DFT results

At the r²SCAN level, δ-ZrH2 (space group Fm-3m) shows an energy above the ground-state hull of 10 meV/atom, an E_coh of 4.08 eV/atom, a Fermi-level density of states of 0.52 per eV per atom, a band-structure Sommerfeld coefficient γ_band of 3.66 mJ/(mol K²) and a ρ of 5.61 g/cm³. In experiments on ZrH2 (I4/mmm), the cohesive energy is 4.19 eV per atom. In experiments on ZrH2 (fct, I4/mmm), the density is 5.61 g/cm³.

According to PBEsol+DMFT, Ca2CuO4 (space group I4/mmm) (keeping the Sr2CuO4 lattice) has a γ of 2.121 mJ/(mol K²).

At the r2SCAN, harmonic level, CaIrO3 (space group Cmcm) shows a r2SCAN phonon entropy S_ph(298 K) of 92.5 J/(mol K), a r2SCAN wavenumber of the highest optical mode at Γ excluding the non-analytical term of 650 cm-1, a max. imag. phonon freq. (r2SCAN, listed as negative, 0 if none) of 0 cm-1, a min ω_opt(Γ) (r2SCAN, < 0 if imaginary) of 89 cm-1, a mean phonon wavenumber at the r²SCAN level of 353 cm-1 and a r2SCAN ZPE of 65.6 meV/atom. Measurements on it find a highest zone-centre phonon of 712 cm⁻¹ (powder, Raman spectroscopy).

At the r2SCAN+rVV10, harmonic level, chalcopyrite BeSnP2 shows a r2SCAN first phonon gap ω_top/ω_bottom (no gap = 1) of 1.23, a r2SCAN ZPE of 57.3 meV/atom and a r2SCAN phonon entropy S_ph(298 K) of 89.2 J/(mol K).